Simulation summary

Ga₃AlNP₃ in No. 160 / PET-MAD-S 1.6 (machine-learned potential) (remark: without LO-TO splitting) / highest optical phonon frequency at Γ: 607 cm-1
CuRuAl₁₂ in No. 148 / MACE-MPA-0 (machine-learned potential) (remark: without LO-TO splitting) / highest optical phonon frequency at Γ: 344 cm-1
YAu₄In in No. 65 / PET-OMat-S (machine-learned potential) (remark: without LO-TO splitting) / highest optical phonon frequency at Γ: 210 cm-1
CaMnRhP₂ in No. 119, ε_[100] = +0.5%, uniaxial / r2SCAN (remark: without LO-TO splitting) / highest optical phonon frequency at Γ: 391 cm-1
LiICl₂ in No. 166 / HSE03 (remark: without LO-TO splitting) / highest optical phonon frequency at Γ: 489 cm-1
Rh2In3 in P-3m1, -1.6% uniaxial strain along [0001] / HISS (remark: without LO-TO splitting) / highest optical phonon frequency at Γ: 213 cm-1
Al5P2AsSb2 in R3m / r2SCAN (remark: without LO-TO splitting) / highest optical phonon frequency at Γ: 442 cm-1
L12 TaRh₃ in No. 221, ε_[001] = +1.2%, uniaxial / LDA (remark: without LO-TO splitting) / highest optical phonon frequency at Γ: 230 cm-1
LaAlO in No. 129 / MACE-MPA-0 (machine-learned potential) (remark: without LO-TO splitting) / highest optical phonon frequency at Γ: 420 cm-1
Ca₂NF in No. 227 / r2SCAN (remark: without LO-TO splitting) / highest optical phonon frequency at Γ: 541 cm-1
HfRu₃B in No. 221 / AM05 (remark: without LO-TO splitting) / highest optical phonon frequency at Γ: 675 cm-1
K₄Sn₄As₂SbP in No. 8 / PET-OMat-S (machine-learned potential) (remark: without LO-TO splitting) / highest optical phonon frequency at Γ: 263 cm-1
Sr₂Sb₂O₂S₃ in No. 12, (001) plane strained biaxially by -1.2% / r2SCAN (remark: without LO-TO splitting) / highest optical phonon frequency at Γ: 651 cm-1
Fe₆Ge₂Si in No. 189 / r2SCAN (remark: without LO-TO splitting) / highest optical phonon frequency at Γ: 444 cm-1
ferroelectric LiNbO3 in R3c, +0.5% biaxial strain in the (11-20) plane / PET-OMat-S (machine-learned potential) (remark: without LO-TO splitting) / highest optical phonon frequency at Γ: 849 cm-1; vs expt.: unstrained LiNbO3 (R-3): highest zone-centre phonon = 738 cm⁻¹ (powder, Raman scattering)
BaBi₂Ga₂O₇ in No. 5 / r2SCAN (remark: without LO-TO splitting) / highest optical phonon frequency at Γ: 759 cm-1
CaAuP in No. 194 / MACE-MPA-0 (machine-learned potential) (remark: without LO-TO splitting) / highest optical phonon frequency at Γ: 230 cm-1
WRh₂Co in No. 63 / MACE-MPA-0 (machine-learned potential) (remark: without LO-TO splitting) / highest optical phonon frequency at Γ: 258 cm-1
Hf₅Te in No. 12 / MACE-MPA-0 (machine-learned potential) (remark: doubtful: it relaxed to a cell whose proportions differ from the given one's by over 8%; without LO-TO splitting) / highest optical phonon frequency at Γ: 108 cm-1
Ag₂ZnSiO₄ in No. 7, ε_[001] = +0.5%, uniaxial / HSE06 (remark: without LO-TO splitting) / highest optical phonon frequency at Γ: 930 cm-1
PdSe₂Br₆ in No. 2, under 3 GPa / r2SCAN+D3(BJ) (remark: without LO-TO splitting) / highest optical phonon frequency at Γ: 287 cm-1
LiNbO3-type ZnSnO3 in R3c, +4.5% uniaxial strain along [1-100] / r2SCAN (remark: without LO-TO splitting) / highest optical phonon frequency at Γ: 687 cm-1
AlSbO₄ in No. 109 / r2SCAN (remark: without LO-TO splitting) / highest optical phonon frequency at Γ: 828 cm-1
MoOF in No. 156 / r2SCAN+U+rVV10 (remark: without LO-TO splitting) / highest optical phonon frequency at Γ: 509 cm-1